Computed values

[DFT-r2SCAN] LaNi2Ga [Pmma]: average Bader volume per La atom = 22.0 Å³, average Bader volume per Ni atom = 13.9 Å³, average Bader volume per Ga atom = 20.9 Å³
[r2SCAN+rVV10] cubic ScN(100) covered by cubic RuGe(100): W_sep = 1.57 J/m2, shortest interatomic distance across the interface = 1.99 Å, interface dipole = 1.28 eV
[DFT-HSE06] trigonal Au₂LaMgZn₂ [No. 164]: calculated Eg = 0.00 eV
[DFT-r2SCAN] tetragonal Cu₂NbO₈Sr₂Y [No. 123]: total magnetic moment per atom = 0.00 μB/atom
[r2SCAN+rVV10] Au2AlTe3 [Cc]: worst-axis resistivity scaling figure of merit ρ0 × λ = 42.3 ×10⁻¹⁶ Ω m²
[DFT-HSE06] trigonal BiCdCl₆Cs [No. 149], at the lattice parameters of TlCdBiCl₆: calculated Eg = 4.99 eV
[DFT-HSE06] 4H-CSi, scandium–carbon defect pair (ScSi–CSi): binding energy Eb (Fermi energy at the valence band edge, positive if bound) = 0.95 eV, binding energy Eb (Fermi energy at mid-gap, positive if bound) = 0.08 eV, binding energy Eb (Fermi energy at the conduction band edge, positive if bound) = 0.08 eV, binding energy Eb (neutral defects, positive if bound) = 0.73 eV
[r2SCAN+rVV10] tetragonal Br₅Fr₂P [No. 107]: electron effective mass m* = 0.76 m_0
[DFT-r2SCAN] cubic GeTa [No. 198]: vibrational free energy F_vib at T = 50 K = 30 meV atom⁻¹, vibrational free energy F_vib at T = 100 K = 26 meV atom⁻¹, vibrational free energy F_vib at T = 200 K = 8 meV atom⁻¹, vibrational free energy F_vib at T = 298 K = -22 meV atom⁻¹, vibrational free energy F_vib at T = 600 K = -156 meV atom⁻¹, vibrational free energy F_vib at T = 1000 K = -393 meV atom⁻¹
[r2SCAN+rVV10] amorphous N40Si35H25 at 2.062 g/cm³ (remark: a learned potential made the glass): cell pressure = -1.8 GPa
[a hybrid's calculation of manganese's light (HSE06 ΔSCF on r2SCAN+U's structure, scaled to measurement)] orthorhombic BeF₄Zn [No. 63]: Eem(Mn²⁺) = 2.17 eV
[r2SCAN+rVV10] hexagonal In₂KSb₂ [No. 194]: atomic volume = 35.3 Å^3/atom